Computed values

monoclinic Sn3Si2GeN8 in Cm; evGW0@PBEsol; calculated direct gap Eg,dir 2.137 eV
cubic KTaO3, [001]–[110] shear strain: +3.6%; WC; calculated direct gap Eg,dir 2.610 eV [experiment: unstrained KTaO3 (Pm-3m): smallest direct gap 4.15 eV (295 K, spectroscopic ellipsometry)]
CdPb3Sn2S6 in Pm; BLYP; calculated direct gap Eg,dir 0.787 eV
Ga2AlN2P in Imm2, +2.4% biaxial strain in the (001) plane; PBEsol; calculated direct gap Eg,dir 0.360 eV
rhombohedral NaClF2 in R-3m; DD-RSH-CAM; calculated direct gap Eg,dir 7.798 eV
monoclinic Sn3TiSSe7 in Cm; r2SCANh; calculated direct gap Eg,dir 1.167 eV
rock-salt MgS in Fm-3m; DD-RSH-CAM; calculated direct gap Eg,dir 5.237 eV
tetragonal SrAgTeCl in P4/nmm; HSE06; calculated direct gap Eg,dir 2.305 eV
MgCN2 in R-3m, (10-10) surface, 7.5 Å film; HSE06; calculated direct gap Eg,dir 0.844 eV
c-Zr3N4 in I-43d, biaxially strained by +1% in the (110) plane; HSE06; calculated direct gap Eg,dir 1.526 eV; E(ε) − E(0) 2.687 meV per atom; half-trace of the in-plane stress tensor (compression negative) 3.766 GPa [experiment: unstrained Zr3N4 (cubic Th3P4 type, I-43d): band gap 1.6 eV (direct; spectroscopy combined with theory, soft X-ray spectroscopy)]
trigonal K2PbSnSb2 in P3m1; HSE06; calculated direct gap Eg,dir 0.676 eV
tetragonal CuAlS2 in P-4m2, P = 6 GPa; HSE06; calculated direct gap Eg,dir 3.102 eV [experiment: CuAlS2 (chalcopyrite, I-42d) at ambient pressure: band gap 3.5 eV (direct)]
alpha-Zr2N2S, ε = -2.4% along [0001], all other strain components zero; PBEsol; calculated direct gap Eg,dir 1.514 eV
rhombohedral KN3 in R-3m; HSE06; calculated direct gap Eg,dir 5.658 eV
monoclinic C22H14N2O2S in C2/c, biaxially strained by -0.8% in the (100) plane; HSE06+D3(BJ); calculated direct gap Eg,dir 2.487 eV
monoclinic BiSb5S2Te7 in Cm; HISS; calculated direct gap Eg,dir 0.605 eV
KGeP in R3m; HSE06; calculated direct gap Eg,dir 1.751 eV
hexagonal KCaYF6 in P-6; r²SCAN; calculated direct gap Eg,dir 8.350 eV
hexagonal La2O3, [11-20] axis strained uniaxially by +2%; GW (G0W0 from PBE); calculated direct gap Eg,dir 5.486 eV [experiment: La2O3 (C-form, Ia-3): optical gap 5.6 eV (film, onset of strong absorption, UV absorption edge)]
Pb3STeSe in C2/m, +1.2% biaxial strain in the (100) plane; HSE06; calculated direct gap Eg,dir 0.900 eV; E(ε) − E(0) 1.740 meV per atom; half-trace of the in-plane stress tensor (compression negative) 0.758 GPa
rhombohedral NaCd4P3 in R-3m, (11-20) surface plane, 4.3 Å slab; PBEsol; calculated direct gap Eg,dir 0.736 eV
tetragonal Cu2HgTiSe4 in I-42m; r²SCAN; calculated direct gap Eg,dir 0.398 eV
Ge2CN4 in Aea2; RS-DDH; calculated direct gap Eg,dir 6.256 eV
tetragonal In4AlP3As2 in I-4m2, constrained to the In4AlP3Sb2 lattice; PBEsol (remark: doubtful: the gap is so narrow that the bands may be crossed or inverted); calculated direct gap Eg,dir 0.067 eV
cubic Kr in Fm-3m; HISS; calculated direct gap Eg,dir 9.284 eV [experiment: Kr (solid, Fm-3m): band gap 11.7 eV (from Wannier series limit, n=2 and 3 lines, optical exciton series)]
rhombohedral Ga3Al4P6As in R3m; ωB97X (remark: doubtful: the result may have an error that comes from the set-up or the analysis); calculated direct gap Eg,dir 11.01 eV
rhombohedral NaF3 in R-3m, (11-20) surface plane, 7.4 Å slab; r²SCAN; calculated direct gap Eg,dir 2.484 eV
C8H10ClN3O in P-1, at 1.5 GPa; r2SCAN+D4; calculated direct gap Eg,dir 2.948 eV
AlSiP in R3m; HSE06; calculated direct gap Eg,dir 2.608 eV
trigonal Ge2Bi2S5 in P-3m1, biaxially strained by +1.2% in the (0001) plane; rev-vdW-DF2; calculated direct gap Eg,dir 0.557 eV
cubic BaGaH5 in F-43m; Hartree-Fock; calculated direct gap Eg,dir 10.13 eV
rhombohedral NaBiSe2 in R-3m; HSE06; calculated direct gap Eg,dir 1.845 eV